C14H13NO6Zn [No. 2]; r2SCAN+rVV10; elastic constant C45: -5.9 GPa; elastic constant C46: 4.1 GPa; elastic constant C56: -6.2 GPa
vacancy-ordered double perovskite cesium tin(IV) chloride [No. 225]; hybrid DFT (HSE06); calculated VBM–CBM gap: 4.07 eV; vs experiment: optical gap 4.89 eV (powder, diffuse reflectance)
CsCaHCl2 [No. 123]; r2SCAN+rVV10; splitting of the top two valence bands: 2.56 eV
HfCrRuAl [No. 216], point defect Ti(Cr), 1 of 8 replaced; DFT-PBEsol; total spin moment m_s of the cell: 22 μB; largest local magnetic moment (spin contribution): 2.643 μB
Ta2NiRuSn2 [No. 122]; DFT (r2SCAN); incompressibility: 173 GPa
La3Ni2Si7 [No. 65]; DFT (r2SCAN); unscreened plasma frequency: 3.45 eV; √⟨v_F²⟩: 5.36 ×10⁵ m/s; product of resistivity and mean free path: 24.0 ×10⁻¹⁶ Ω m²; plasma frequency along the direction where it is lowest: 2.17 eV; largest principal value of ω_p: 4.35 eV; ρλ along the most favorable axis: 16.0 ×10⁻¹⁶ Ω m²
BiNiSe [No. 216]; r2SCAN+rVV10; average volume per atom: 21.0 Å³ per atom
Co2Al9(001)/FeSi(100) stack; r2SCAN+rVV10 with HSE06 band edges (remark: this method failed a lab check: a barrier's change between two metals on one substrate); electron barrier height: 0.80 eV; hole barrier height: 0.66 eV
NaLiS [No. 189]; r2SCAN+rVV10; incompressibility: 41 GPa
BaRhPt2In4 [No. 166]; DFT (r2SCAN); R(450 nm): 38 %; R(550 nm): 50 %; R(633 nm): 56 %; R(650 nm): 58 %
Ba3Co2RuO9 [Cm], at 600 K; r2SCAN+U; frequency at 50% cumulative lattice thermal conductivity for 100 nm grains: 65 cm-1; frequency at 90% cumulative lattice thermal conductivity for 100 nm grains: 265 cm-1
RhAsSe [P213], at 5 GPa; DFT (r2SCAN); lowest ω_opt(Γ) (< 0 if imaginary): 131.8 cm-1; mean electronic dielectric constant ε_∞: 18.13; directionally averaged long-wavelength refractive index: 4.258; extraordinary minus ordinary refractive index: 0.000
Li2MgSiTe3Se [Pc]; hybrid DFT (HSE06); calculated E_g^dir: 2.54 eV; calculated E_gap with SO coupling: 2.44 eV
NaZnCl3 [R-3]; DFT-PBEsol (remark: doubtful); directionally averaged hole effective mass (harmonic mean): 1.685 m_0
Fe3CrC2O4F12 [No. 8], (110) surface; r2SCAN+rVV10 (remark: may be polar); surface energy: 0.63 J m-2
La2PtPdP2 [No. 187], +2% equibiaxial strain in (0001); DFT-PBEsol; lowest ω_opt(Γ) (< 0 if imaginary): 55.25 cm-1
WSTe [No. 160]; PBEsol on HSE06 bands with spin–orbit coupling; spherically averaged electron mobility μ_n (300 K): 327.6 cm² V⁻¹ s⁻¹; electron mobility perpendicular to the c axis at 300 K: 351.6 cm² V⁻¹ s⁻¹; c-axis electron mobility at 300 K: 279.7 cm² V⁻¹ s⁻¹; electron mobility at 300 K averaged over directions in the strained plane: 351.6 cm² V⁻¹ s⁻¹; electron drift mobility at 300 K, perpendicular to the strain plane: 279.7 cm² V⁻¹ s⁻¹; direction-averaged hole drift mobility at 300 K: 167.9 cm² V⁻¹ s⁻¹
Ga4AlP4Sb [No. 44], (001) in-plane biaxial strain of -3%, no out-of-plane cell relaxation; rSCAN; calculated minimum direct energy gap: 0.898 eV
HfTi4Bi4 [I4/m], (110) surface; DFT-PBEsol; surface energy: 0.51 J m-2
Sr5Ca2Sn3N2 [No. 65]; hybrid DFT (HSE06); calculated E_gap with SO coupling: 0.00 eV
La6InSn [P4/mmm]; DFT (r2SCAN); R(450 nm): 58 %; R(550 nm): 62 %; R(633 nm): 65 %; R(650 nm): 65 %
TiIr3(110)/GaAs(110) interface; r2SCAN+rVV10; shortest distance across the interface: 2.30 angstrom; interfacial dipole energy: 0.175 eV
CsBiSb [C2/m], temperature: 300; Boltzmann equation in PET-MAD, on a structure that the potential relaxed and DFT didn't; directionally averaged lattice contribution to the thermal conductivity at 300 K (MLFF + BTE): 0.43 W/mK; phonon thermal conductivity in the direction of highest conductivity at 300 K from Boltzmann transport calculations with an ML potential: 0.54 W/mK; κ_L along the lowest-κ direction at 300 K (MLIP, BTE): 0.33 W/mK; anisotropy factor κ_lat(max)/κ_lat(min) at T = 300 K from the BTE with MLIP force constants: 1.62; average isotopically pure lattice thermal conductivity at 300 K (BTE, machine-learning potential): 0.43 W/mK; mean relative phonon linewidth at 300 K (BTE, machine-learning potential): 5.53 %
HfPdPt2 [No. 123]; DFT (r2SCAN); ⟨V_Bader⟩(Hf): 11.7 Å3; ⟨V_Bader⟩(Pd): 15.5 Å3; ⟨V_Bader⟩(Pt): 18.4 Å3